First-principles data

At the DFT (r2SCAN) level, SnSi2Ge3 [Cm] (+2% biaxial strain in the (001) plane) shows a lowest zone-center optical phonon frequency (negative if imaginary) of 75.03 cm^-1.
At the SevenNet-l3i5 (machine-learned potential) level, CaHOF [R3m] (-0.8% biaxial strain in the (0001) plane) shows a lowest zone-center optical phonon frequency (negative if imaginary) of 230.0 cm^-1.
At the DFT-PBEsol level, Li<sub>3</sub>MoO<sub>3</sub>F<sub>3</sub> [R3] (biaxial ε<sub>∥</sub> = -1%, (0001) plane) shows a lowest zone-center optical phonon frequency (negative if imaginary) of 157.2 cm^-1, an average ε<sub>∞</sub> of 3.027, a zero-frequency electronic refractive index (directional average) of 1.740 and a double refraction (n<sub>e</sub> − n<sub>o</sub>) of -0.141.
At the DFT-PBEsol level, Y3Ag2Al [P4/mmm] shows a lowest zone-center optical phonon frequency (negative if imaginary) of 69.72 cm^-1.
At the SevenNet-0 (machine-learned potential) level, ZrNbN<sub>2</sub> [P4/mmm] (strained +2.25% in shear between [110] and [001]) shows a lowest zone-center optical phonon frequency (negative if imaginary) of -214.0 cm^-1.
At the hybrid DFT (HSE06) level, Cu<sub>3</sub>Sn [P6<sub>3</sub>/mmc] (biaxial ε<sub>∥</sub> = +2%, (0001) plane) shows a lowest zone-center optical phonon frequency (negative if imaginary) of 78.53 cm^-1.
According to HSE03, CaMgPH [R-3m] (+1% biaxial strain in the (11-20) plane) has a lowest zone-center optical phonon frequency (negative if imaginary) of 119.0 cm^-1.
According to DFT-PBEsol, In<sub>3</sub>Ga<sub>2</sub>P<sub>2</sub>Sb<sub>3</sub> [R3m] (uniaxial ε_[0001] = +1%, ε<sub>⊥</sub> = 0) has a lowest zone-center optical phonon frequency (negative if imaginary) of 27.13 cm^-1.
At the DFT-PBEsol level, SrB<sub>2</sub>O<sub>4</sub> [Cccm] (in the CaB<sub>2</sub>O<sub>4</sub> lattice) shows a lowest zone-center optical phonon frequency (negative if imaginary) of -42.12 cm^-1, an average ε<sub>∞</sub> of 3.050 and a zero-frequency electronic refractive index (directional average) of 1.746. Measurements on unstrained SrB2O4 (Pbcn) find a refractive index of 1.65 (powder, at 589 nm, middle principal value, grain immersion).
At the DFT (r2SCAN) level, YNbO<sub>4</sub> [C2/m] shows a lowest zone-center optical phonon frequency (negative if imaginary) of -47.72 cm^-1, an average ε<sub>∞</sub> of 3.978 and a zero-frequency electronic refractive index (directional average) of 1.994.
At the DFT-PBEsol level, MoIr<sub>4</sub>Al<sub>3</sub> [P4/mmm] shows a lowest zone-center optical phonon frequency (negative if imaginary) of 72.21 cm^-1.
At the MACE-MPA-0+D3(BJ) (machine-learned potential) level, HfSeH<sub>2</sub> [R-3m] (biaxial ε<sub>∥</sub> = -2%, (0001) plane) shows a lowest zone-center optical phonon frequency (negative if imaginary) of 50.84 cm^-1.
At the PET-OMat-S (machine-learned potential) level, Ca<sub>2</sub>YS<sub>3</sub> [P-3m1] (uniaxial ε_[0001] = +3%, ε<sub>⊥</sub> = 0) shows a lowest zone-center optical phonon frequency (negative if imaginary) of 106.4 cm^-1.
At the hybrid DFT (HSE06) level, PdTe5 [P2/m] (+3.6% shear strain between [100] and [010]) shows a lowest zone-center optical phonon frequency (negative if imaginary) of 42.39 cm^-1.
According to DFT-PBEsol, K4NiSb2S8 [P-1] has a lowest zone-center optical phonon frequency (negative if imaginary) of 35.94 cm^-1.
According to hybrid DFT (HSE06), γ''-NbNi<sub>3</sub> [I4/mmm] ([001] axis strained uniaxially by +2%) has a lowest zone-center optical phonon frequency (negative if imaginary) of 173.0 cm^-1.